## AlIn2N6Sc3 in Amm2
HSE06 results
calculated bandgap energy: 1.94 eV

## CuK5O2Se in P4/mmm
r2SCAN+rVV10 results
Se 4p orbital occupancy per atom: 5.3
selenium 4p band centre (filled states only, valence band top at zero): -1.51 eV

## trirutile CoO6Sb2
AM05 results
spin moment per Co atom: 2.47 μ_B
experiment: ordered moment 3.3 μB (for Co, give or take 0.2, extrapolated to 0 K, by neutron diffraction)

## SrBi2As2 in R-3m
r2SCAN+rVV10 results
exfoliation energy: 47.2 meV/Å²
exfoliation energy: 172 meV/atom
monolayer density of states at the Fermi level: 0.65 per eV per atom
work function W of the 2D sheet: 3.93 eV
single-layer thickness (outermost atoms, center to center): 6.07 angstrom

## AsCaSc2SiY in P4/nmm
r²SCAN results
crystallographic density D_x: 3.82 g cm⁻³
formation energy ΔE_cp relative to the most competing phases: 30 meV/atom
E_coh per atom: 4.57 eV/atom
Fermi-level density of states: 0.50 per eV per atom

## Sm2TlH2 in I4/mmm
r²SCAN results
remark: 4f moments left out
net spin moment: 0.00 μB/atom

## Fe4Ge7Sc4 in I4/mmm
r²SCAN results
crystallographic density D_x: 6.42 g cm⁻³
formation energy ΔE_cp relative to the most competing phases: -1 meV/atom
E_coh per atom: 4.65 eV/atom
Fermi-level density of states: 0.59 per eV per atom

## Al2CS in I-42d, point defect Va_S
r2SCAN with HSE06 band edges results
remark: further charges may be stable
emission linewidth at room temperature for hole capture by the +1 charge state: 0.47 eV

## Fe2Mn2Pt3 in C2/m
optPBE-vdW results
remark: not the ground state; doubtful: it includes the strain energy of another functional's geometry
enthalpy of formation: -0.14 eV/atom

## AgGaGeS3Se in P1
PBEsol results
lowest q = 0 optical phonon frequency ν_opt (minus sign if imaginary): 54.44 cm^-1
average high-frequency dielectric constant: 7.288
isotropically averaged refractive index n(λ → ∞): 2.700

## Bi2NiPtO6 in R3
r2SCAN+U results
separation of the two highest valence bands in the VBM spin channel: 0.05 eV

## rosiaite-type O6PbSb2, free holes
HSE06+SOC results
thermopower S with 1e+18 carriers/cm³ at 900 K: 666 μV K⁻¹
thermopower S with 1e+19 carriers/cm³ at 900 K: 468 μV K⁻¹
thermopower S with 1e+20 carriers/cm³ at 900 K: 276 μV K⁻¹
thermopower S with 1e+21 carriers/cm³ at 900 K: 127 μV K⁻¹

## ZrZn3 in Pm-3m, Ta substituting for Zr, 1 in 8
HSE06 results
energy of substitution: 0.80 eV

## PdAlIrO6 in P-31c
r²SCAN results
resistivity–mean free path product along the worst axis: 53.1 ×10⁻¹⁶ Ω m²
current spin polarization: -98 %

## Mo2N in Pmmn, (100) slab, 5.7 Å film
r²SCAN results
mean density of states in a window of roughly ±0.2 eV centred on E_F: 0.510 states/eV per atom

## LiPaTiO5 in C2/c
r²SCAN results
electron band mass: 20.00 m_0